## monoclinic CdSbTl₃ [P2₁/m, monoclinic]
HISS results
calculated band-gap energy: 0.00 eV

## rhombohedral F₆HgSn [R3̄, rhombohedral], with the lattice vectors of HgVF₆
GAM results
calculated band-gap energy: 3.04 eV

## monoclinic Se₆Sn₂Te [C2/m, monoclinic]
HSE06 hybrid DFT results
calculated band-gap energy: 0.59 eV

## rhombohedral ordered NaHg₀.₅Cd₀.₅Br₃ [R3, rhombohedral]
HSE06 hybrid DFT results
calculated band-gap energy: 2.43 eV

## tetragonal Ga₂S₄Zn [P4̄2m, tetragonal]
DFT-LDA results
calculated band-gap energy: 1.83 eV

## tetragonal CuMg₄O₅ [I4/mmm, tetragonal], (110) slab, thickness t = 4.2 Å
HSE06 hybrid DFT results
calculated band-gap energy: 2.32 eV

## monoclinic Cu₃IrMg₆Rh₂ [C2/m, monoclinic], at p = 12 GPa
HSE06 hybrid DFT results
calculated band-gap energy: 0.00 eV

## orthorhombic GeTe₄Zr [Cmc2₁, orthorhombic], geometry: r2SCAN-rVV10
HSE06 hybrid DFT results
calculated band-gap energy: 0.75 eV
experimental value: band gap = 0.5 eV (photoresponse onset)

## monoclinic Cr₃CuO₁₆P₄ [Pm, monoclinic]
HSE06 hybrid DFT results
calculated band-gap energy: 0.59 eV

## rhombohedral FeNi₈Y₃ [R3̄m, rhombohedral]
r2SCAN meta-GGA results
calculated band-gap energy: 0.00 eV

## monoclinic Ag₄MgY [C2/m, monoclinic]
r2SCAN meta-GGA results
calculated band-gap energy: 0.00 eV

## RhAl3 [Cmcm], on the lattice of AgAl3
HSE06 hybrid DFT results
calculated band-gap energy: 0.00 eV

## tetragonal AuRhSc₂ [P4/mmm, tetragonal]
HSE06 hybrid DFT results
calculated band-gap energy: 0.00 eV

## cubic O₃Re, +1.5% strain along the [111] axis, no transverse cell relaxation
DFT (PBEsol) results
calculated band-gap energy: 0.00 eV
experimental value: unstrained O3Re (Pm-3m): band gap = 0 eV (metallic, no gap)

## monoclinic Al₁₀MgO₁₆ [Cm, monoclinic]
HSE06 hybrid DFT results
calculated band-gap energy: 5.22 eV

## hexagonal Ge₂Mn₃SiZr₃ [P6̄2m, hexagonal]
HSEsol results
calculated band-gap energy: 0.00 eV